Formula	Symmetry	System	Functional	Remark	Result	experimental value
P-62m TaN(11-20) on P63/mmc Ti3Al(10-10)	-	-	r2SCAN+rVV10	-	shortest interatomic distance across the interface 2.02 Å	-
tetragonal HfV2	I4122, No. 98	-	r2SCAN + SOC	-	V orbital moment for magnetization along the c axis -0.031 μB; μ_orb of V (spins ∥ a) -0.038 μB	-
monoclinic Hf3O3N2	Cm, No. 8	native Hf interstitial	HSE06	-	(0/+) charge transition level above the VBM 3.40 eV; (0/+) charge transition level below the CBM 1.15 eV; (-/0) charge transition level above the VBM 3.97 eV; (-/0) charge transition level below the CBM 0.58 eV; (2-/-) charge transition level above the VBM 4.06 eV; (2-/-) charge transition level below the CBM 0.49 eV	-
monoclinic Na2AgF4	P21/c, No. 14	-	r²SCAN	without LO-TO splitting	maximum zone-center phonon frequency (no LO-TO splitting) 461 1/cm	-
Ag3GeO4	C2	-	r²SCAN	-	maximum on-site magnetic moment 0.24 μB; magnetisation μ0M 0.10 T; magnitude of the spin polarisation P at the Fermi energy 72 %; energy change from FM to the most stable non-FM ordering 4 meV per magnetic atom	-
tetragonal Zn3P2S8 (101) surface	I-4m2, No. 119	-	r²SCAN	-	specific surface energy 0.18 J/m²	-
hexagonal tungsten disulphide	P-6m2, No. 187	-	r2SCAN+rVV10	-	atomic volume 19.8 Å³/atom	WS2 (R3m): volume = 17.74 Å³/atom (diffraction)
tetragonal Ti4Co7Si4	P-4m2, No. 115	-	r²SCAN	the magnetic order is undecided	maximum on-site magnetic moment 1.20 μB; magnetisation μ0M 0.33 T; magnitude of the spin polarisation P at the Fermi energy 73 %; energy change from FM to the most stable non-FM ordering 1 meV per magnetic atom	-
trigonal LiInMo3O8	P3m1, No. 156	vacancy on the Li sublattice	r2SCAN with HSE06 band edges	further charges may be stable	(-/0) charge transition level above the VBM 0.79 eV; (-/0) charge transition level below the CBM 1.90 eV	-
orthorhombic Sc3Se	Pnma, No. 62	-	r²SCAN	-	DOS at EF 0.27 per eV per atom	-
glassy In–Zn–Sn–O (19 at.% In, 14.5 at.% Zn, 7.9 at.% Sn and 58.7 at.% O)	-	-	r2SCAN+rVV10	a learned potential made the glass	clamped-ion relative permittivity 4.42; static dielectric constant (electronic + ionic) 15.3	-
cubic Sr6Sn2NS	Fm-3m, No. 225	-	r2SCAN+rVV10	-	bulk modulus B 42 GPa	-